OFR2 gives Co2ScSn (Fm-3m) (10 GPa) a density of states within about 0.2 eV of the Fermi level of 0.335 states/eV per atom, a mean Fermi velocity of 4.541 10⁵ m/s, a spin polarisation near the Fermi level of 80.68 % and a largest spin moment on one atom of 0.675 μB. Experiment gives Co2ScSn (Fm-3m) at ambient pressure an ordered moment of 0.55 μB (for Co, magnetization at 5 K).

r²SCAN predicts that VRe8 (I4/mmm) has a density of states within about 0.2 eV of the Fermi level of 0.892 states/eV per atom.